{"compound": "CdZn4Te5", "space_group": "P3m1", "method": "r2SCAN+rVV10", "ratio of bulk modulus to shear modulus": 2.32, "P-wave velocity VP [km s⁻¹]": 3.69, "shear wave velocity [km s⁻¹]": 1.93, "mean sound velocity vm [km s⁻¹]": 2.16, "ΘD [K]": 208, "glass limit of κ_lat [W m⁻¹ K⁻¹]": 0.44}
{"compound": "KBaYSi2O7", "space_group": "P21/c", "system": "Mg-for-Y substitution (Mg_{Y}), optimal growth conditions for forming the defect", "method": "r2SCAN with HSE06 band edges", "remark": "further charges may be stable", "formation energy at the VBM for charge state +1 [eV]": 2.08, "formation energy at the VBM for charge state 0 [eV]": 1.48, "formation energy at the VBM for charge state -1 [eV]": 3.27}
{"compound": "hexagonal La2O3", "system": "In_{i} migration, q=+1", "method": "r²SCAN", "migration energy for two-dimensional diffusion in the (0 0 1) plane [eV]": 0.73, "upper bound for the barrier height of long-range 3-D migration [eV]": 2.09}
{"compound": "orthorhombic perovskite HoGaO3", "method": "r²SCAN", "avg. Bader vol. (Ho) [Å^3]": 12.4, "avg. Bader vol. (Ga) [Å^3]": 6.8, "avg. Bader vol. (O) [Å^3]": 11.7}
{"compound": "YMnSi", "space_group": "Pnma", "method": "GGA-PBEsol", "a-axis resistivity at 300 K [μΩ·cm]": 220, "b-axis resistivity at 300 K [μΩ·cm]": 160, "c-axis resistivity at 300 K [μΩ·cm]": 140}
{"compound": "KAg2PS4", "space_group": "I-42m", "method": "GGA-PBE", "V/N [A^3/atom]": 23.4, "experimental value": "volume = 22.56 Å³/atom (diffraction)"}
{"compound": "Na2AgAuSe2", "space_group": "P-6m2", "method": "LDA", "calculated electronic band gap [eV]": 0.00}
{"compound": "cubic Ba2YTaO6", "system": "positive charge carriers (holes)", "method": "r2SCAN + SOC", "thermoelectric power at 900 K and a carrier density of 1e+18 cm⁻³ [μV K⁻¹]": 856, "thermoelectric power at 900 K and a carrier density of 1e+19 cm⁻³ [μV K⁻¹]": 658, "thermoelectric power at 900 K and a carrier density of 1e+20 cm⁻³ [μV K⁻¹]": 459, "thermoelectric power at 900 K and a carrier density of 1e+21 cm⁻³ [μV K⁻¹]": 261}
{"compound": "VPd(110) surface", "space_group": "P4/mmm", "system": "5.6-Å-thick slab", "method": "HSE", "N(E) within ~0.2 eV of EF [states/eV per atom]": 0.822}
{"compound": "Sr2Pt4AuSi3", "space_group": "P-4m2", "method": "r²SCAN", "avg. Bader vol. (Sr) [Å^3]": 16.9, "avg. Bader vol. (Pt) [Å^3]": 24.3, "avg. Bader vol. (Au) [Å^3]": 20.8, "avg. Bader vol. (Si) [Å^3]": 13.3}
{"compound": "CuSeO3", "space_group": "P-1", "system": "with the lattice vectors of AgSeO3", "method": "rVV10", "highest spin magnetic moment among all atomic sites [μ_B]": 0.573, "experimental value": "unstrained CuSeO3 (monoclinic, P21/c): ordered moment = 0.73 μB (for Cu, 1.5 K, neutron diffraction)"}
{"compound": "LiCa2C3H", "space_group": "P4/mbm", "method": "r²SCAN", "C11 [GPa]": 125, "C12 [GPa]": 57.0, "C13 [GPa]": 41.4, "C33 [GPa]": 194, "C44 [GPa]": 27.3, "C66 [GPa]": 92.1}
{"compound": "AgAl7", "space_group": "P4/mmm", "method": "r2SCAN-L", "V/N [A^3/atom]": 16.1}
{"compound": "amorphous 28.6Ga2O3–49.6SnO2–21.8In2O3 (mol%)", "method": "r2SCAN+rVV10", "remark": "a learned potential made the glass", "vibrational specific heat (harmonic, T = 100 K) [kJ/(kg K)]": 0.170, "vibrational specific heat (harmonic, T = 150 K) [kJ/(kg K)]": 0.253, "vibrational specific heat (harmonic, T = 200 K) [kJ/(kg K)]": 0.317, "vibrational specific heat (harmonic, T = 250 K) [kJ/(kg K)]": 0.366, "vibrational specific heat (harmonic, T = 300 K) [kJ/(kg K)]": 0.401, "vibrational specific heat (harmonic, T = 400 K) [kJ/(kg K)]": 0.447}
{"compound": "Nb3Ru", "space_group": "Cmcm", "system": "+3% biaxial (001) strain at constant perpendicular cell length", "method": "OFR2", "N(E) within ~0.2 eV of EF [states/eV per atom]": 0.625}
{"compound": "AgZnAsO4", "space_group": "I-4", "system": "N-for-O substitution (N_{O})", "method": "HSE", "remark": "further charges may be stable", "transition level ε(0/1-) measured from the VBM [eV]": 1.48, "transition level ε(0/1-) measured down from the CBM [eV]": 1.32}
{"compound": "TiPdCuIn", "space_group": "F-43m", "method": "PET-OMat-S (machine-learned potential)", "ΔHf [eV atom⁻¹]": -0.36}
{"compound": "Ga8Sb7As", "space_group": "F-43m", "method": "r2SCAN+rVV10", "ρ_calc [g cm⁻³]": 5.57, "E_hull (compound itself excluded from the hull) [meV/atom]": 14, "cohesive energy (E_coh) [eV atom⁻¹]": 3.15, "N(EF) [per eV per atom]": 0.00}
{"compound": "LiP5", "space_group": "Pna21", "method": "HSE06 + SOC", "900 K conductivity-to-relaxation-time ratio (undoped) [×10¹⁸ per Ω m s]": 5.6e-05}
{"compound": "La2YScO6", "space_group": "P1", "method": "GGA-PBEsol", "B0 [GPa]": 137}
{"compound": "TaCrB2", "space_group": "Amm2", "system": "spin-orbit: if heavy", "method": "Ziman's formula (on r2SCAN's electron-phonon coupling, with PBEsol's spin-orbit correction)", "phonon-limited (1/ρ)(dρ/dT) at T = 300 K [% per K]": 0.412}
{"compound": "CsScTe2", "space_group": "R-3m", "method": "r2SCAN shifted to the HSE06 gap + SOC", "calculated excess of the optical onset over the energy gap [eV]": 0.62, "direct absorption onset at α = 10 μm⁻¹ [eV]": 2.23, "absorption coefficient at 589 nm from direct transitions [per μm]": 6.4, "ideal solar cell efficiency η (thickness L = 0.5 μm, direct absorption) [%]": 15.0}
{"compound": "ZrTiRu2Rh2Al2", "space_group": "R3m", "system": "temperature: 300", "method": "HSE", "largest principal value of the lattice thermal conductivity tensor at 300 K (HSE06, phonon BTE) [W m⁻¹ K⁻¹]": 24.09, "isotopically pure mean κL at 300 K (HSE06, BTE) [W m⁻¹ K⁻¹]": 26.20, "4ph share of the total scattering rate of heat-carrying phonons at 300 K (HSE06 phonon BTE) [%]": 3.0, "cutoff MFP giving half of the total lattice thermal conductivity at 300 K by the BTE with the HSE06 hybrid functional [nm]": 55.0, "κph(300 K) along a from HSE06 Boltzmann transport calculations [W m⁻¹ K⁻¹]": 24.09, "κL along b at 300 K (BTE, HSE06) [W m⁻¹ K⁻¹]": 24.09}
{"compound": "PrYbS3", "space_group": "Cmcm", "system": "at 600 K", "method": "r²SCAN", "remark": "metallic, and in good metals electrons carry most of the heat; the lattice part leaves out scattering by electrons, so may be too high", "lattice thermal conductivity κL [W m⁻¹ K⁻¹]": 1.4, "lattice contribution to thermal conductivity in the isotopically pure limit [W m⁻¹ K⁻¹]": 1.4, "lattice thermal conductivity at a crystallite size of 100 nm [W m⁻¹ K⁻¹]": 1.1, "lattice component of thermal diffusivity [mm²/s]": 0.81, "heat capacity at constant volume (Cv) [MJ/(m³ K)]": 1.73, "heat-capacity-weighted mean anharmonic linewidth relative to frequency (%)": 3.9}